Calculated properties

Formula & Space group & System & Method & Remark & Result & measured \\
\hline
orthorhombic Sr$_{2}$(VO)$_{3}$(SeO$_{3}$)$_{5}$ & Pnma, no. 62 & - & r2SCAN+rVV10 & - & lattice parameter along the a axis 16.560 angstrom; b-axis lattice constant 10.617 angstrom; cell parameter along the c axis 9.010 angstrom & a = 16.921, b = 10.644, c = 9.059 Å (293 K, diffraction, on the paper's own axes) \\
orthorhombic TiTeSe$_{4}$ & Imma, no. 74 & electron transport & r2SCAN with spin–orbit coupling & The undoped crystal's own electrons and holes change the coefficient by 10 μV/K or more up to 10¹⁸ per cm³ at 300 K, up to 10²⁰ at 600 K and up to 10²⁰ at 900 K, and the second set's often at heavier doping and lower temperature too. Those values, of which some even have their sign reversed, hang on the gap, and on giving electrons and holes the same relaxation time. r2SCAN usually makes a gap too narrow. HSE06 gives these bands a gap of 0.45 eV & Seebeck coefficient S at T = 600 K and doping concentration 1e+18 cm⁻³ 73 μV K⁻¹; Seebeck coefficient S at T = 600 K and doping concentration 1e+19 cm⁻³ -113 μV K⁻¹; Seebeck coefficient S at T = 600 K and doping concentration 1e+20 cm⁻³ -277 μV K⁻¹; Seebeck coefficient S at T = 600 K and doping concentration 1e+21 cm⁻³ -136 μV K⁻¹ & - \\
Ba2LaTaO6 & P21/c & Zr on La's site, in the growth that favours it most & r2SCAN with HSE06 band edges & further charges may be stable & energy of defect formation with the Fermi level at the gap centre -1.08 eV & - \\
V$_{5}$Mo$_{2}$ & - & (100)-oriented slab, slab thickness ca. 9 Å, Miller indices {332} in the underlying cubic lattice, Cr substitution at the outermost V positions & DFT-r2SCAN & - & density of states within about 0.2 eV of the Fermi energy 0.922 states/eV per atom & - \\
monoclinic LaAgSnTe$_{3}$ & P2$_{1}$/m, no. 11 & - & HSE06 with spin–orbit coupling & - & σ/τ (undoped, best-conducting axis, 600 K) 0.00020 ×10¹⁸ per Ω m s; σ/τ (undoped, best-conducting axis, 900 K) 0.013 ×10¹⁸ per Ω m s; second-largest principal value of intrinsic σ/τ at 600 K 0.00010 ×10¹⁸ per Ω m s; second-largest principal value of intrinsic σ/τ at 900 K 0.0063 ×10¹⁸ per Ω m s; relaxation-time-normalized conductivity at 600 K (undoped, third-highest principal value) 4.7e-05 ×10¹⁸ per Ω m s; relaxation-time-normalized conductivity at 900 K (undoped, third-highest principal value) 0.0031 ×10¹⁸ per Ω m s & - \\
monoclinic HfP$_{2}$O$_{7}$ & P2$_{1}$/c, no. 14 & - & DFT-r2SCAN & - & heat of formation -2.89 eV/atom & - \\
Ba2SrCu3F14 & C2/c & - & DFT-r2SCAN & - & distance to the convex hull 0.0 meV/atom; cohesive energy 4.41 eV/atom; mass per unit volume 5.01 g/cm^3 & - \\
AgSiTeO6 & C2/c & - & DFT-r2SCAN & - & nearest-neighbour Si–O distance 1.76 angstrom; nearest-neighbour Te–O distance 1.90 angstrom; nearest-neighbour Ag–O distance 2.18 angstrom & - \\
rhombohedral Tl$_{3}$U$_{3}$ZrS$_{8}$ & R$\bar{3}$m, no. 166 & - & r2SCAN+rVV10 & - & V/N 27.3 A^3/atom & - \\
orthorhombic MoRh$_{2}$Ir & Amm2, no. 38 & - & DFT-r2SCAN & - & ε$_{2}$^inter(3 eV) 39; ε$_{2}$^inter(5 eV) 9.4 & - \\
monoclinic Zn$_{2}$Si$_{2}$As$_{3}$P & C2, no. 5 & antisite Si on the Zn sublattice & r2SCAN with HSE06 band edges & - & photoluminescence linewidth at 300 K for recombination of a valence-band hole with the defect in charge state +1 0.32 eV & - \\
D03-ordered Fe$_{3}$Al & - & +2% biaxial strain parallel to (001) & SevenNet-0 (machine-learned potential) & - & lowest zone-center optical phonon frequency (negative if imaginary) 146.8 cm^-1 & - \\